Simulation summary

crystal & space group & case & theory & remark & result & measured \\
\hline
VPd12Sn3 & P4/mmm, No. 123 & - & r2SCAN meta-GGA & - & total magnetic moment per atom 0.00 μB per atom & - \\
K2NiF4-type Ca2SiO4 & I4/mmm, No. 139 & +1% biaxial strain parallel to (100) & HSE06 hybrid DFT & - & atomic volume 10.7 Å³ per atom & unstrained Ca2SiO4 (P21/c): volume = 12.38 Å³/atom (diffraction) \\
LiCrBr4 & P2/m, No. 10 & calculated at 300 K & r²SCAN+U+rVV10 & - & κL ∥ a (within one 100 nm grain) 0.55 W/(m·K); lattice thermal conductivity along the b axis within a single 100 nm grain 4.3 W/(m·K); lattice thermal conductivity κL of an individual 100 nm crystallite along the c axis 1.7 W/(m·K) & - \\
Ba3PS & P21/m, No. 11 & - & r²SCAN+rVV10 & - & interstitial electron count per f.u. 0.32 & - \\
hexagonal Ni3N (11-21) on an orthorhombic InSbS3 (001) substrate & - & - & r²SCAN+rVV10 & this method failed a lab check: work of separation & work of separation 1.44 J m-2 & - \\
YSc2Al9 & Cmmm, No. 65 & - & r2SCAN meta-GGA & - & formation energy per atom -0.46 eV per atom & - \\
Rh2S3 & Pbcn & at 300 K & r2SCAN meta-GGA & - & κL ∥ a (within one 100 nm grain) 8.3 W/(m·K); lattice thermal conductivity along the b axis within a single 100 nm grain 11 W/(m·K); lattice thermal conductivity κL of an individual 100 nm crystallite along the c axis 11 W/(m·K) & - \\
amorphous Ta-Ti-Nb-Te-O (cation ratio Ta:Ti:Nb:Te = 52:21:7:20) & - & - & r²SCAN+rVV10 & a learned potential made the glass & 300 K min. thermal conductivity (Cahill-Pohl) 0.79 W/(m·K); high-T Cahill-Watson-Pohl minimum thermal conductivity 0.85 W/(m·K); longitudinal acoustic (LA) sound velocity vLA 4.12 km/s; shear wave velocity 2.30 km/s & - \\
C6H2Cl4InN2S4 & Cmcm & - & r²SCAN+rVV10 & - & me* along c 2.1 m_0; conduction-band effective mass along a 2.4 m_0; electron effective mass along b 11 m_0 & - \\
(H3O)4(SO4)2·9H2O & Cm, No. 8 & - & r²SCAN+rVV10 & - & hull distance 0.0 meV atom⁻¹; cohesive energy per atom 3.70 eV per atom; crystal density 1.63 g/cm³ & - \\
HgMoO4 & C2/c, No. 15 & - & r2SCAN meta-GGA & - & slope of Eg versus pressure -65.8 meV/GPa; theoretical band gap volume deformation potential 3.70 eV; theoretical hydrostatic deformation potential of the lowest direct gap (dE/d ln V) 2.80 eV; bulk modulus B 56.3 GPa & - \\
Hf2FeRu & P4/mmm, No. 123 & - & r2SCAN meta-GGA & - & unscreened Drude plasma energy 3.61 eV; lowest principal unscreened plasma frequency 3.34 eV; lowest bulk plasmon energy 13.46 eV; solar absorptivity of the opaque material 47 %; daylight transmittance of a 10 nm film 22 %; spectral width of the hyperbolic regime 0.00 eV & - \\
PdAs2 & C2/c, No. 15 & - & r²SCAN shifted to the HSE06 gap & - & theoretical offset of the absorption onset above the band gap 0.14 eV; optical absorption edge at 10 μm⁻¹ (direct transitions only) 1.28 eV; α_direct at λ = 589 nm 37 per μm; maximum theoretical PV efficiency for a 0.5-micrometer-thick absorber (direct absorption only) 23.6 % & - \\
Sb2O3 & P212121 & - & r2SCAN meta-GGA & - & crystal density 5.58 g/cm³; energy above the lowest-energy combination of other phases 33 meV atom⁻¹; cohesive energy per atom 4.09 eV per atom & Sb2O3 (phase not stated): cohesive energy = 4.14 eV per atom (heats of formation); Sb2O3 (valentinite, Pccn): density = 5.7 g/cm³ \\
AlH3 & R-3c, No. 167 & - & r2SCAN meta-GGA & - & effective mass of holes in the a–b plane 3.1 m_0; hole mass parallel to the c-axis 1.6 m_0 & - \\
HfCoPdAl & F-43m, No. 216 & - & r2SCAN meta-GGA & - & theoretical band gap with SOC 0.00 eV & - \\